AlB2-type B2Zr, -2% uniaxial strain along [0001]; HSE06; atomic volume 10.0 Å³/atom; vs measured: unstrained B2Zr (P6/mmm): volume = 10.18 Å³/atom (diffraction)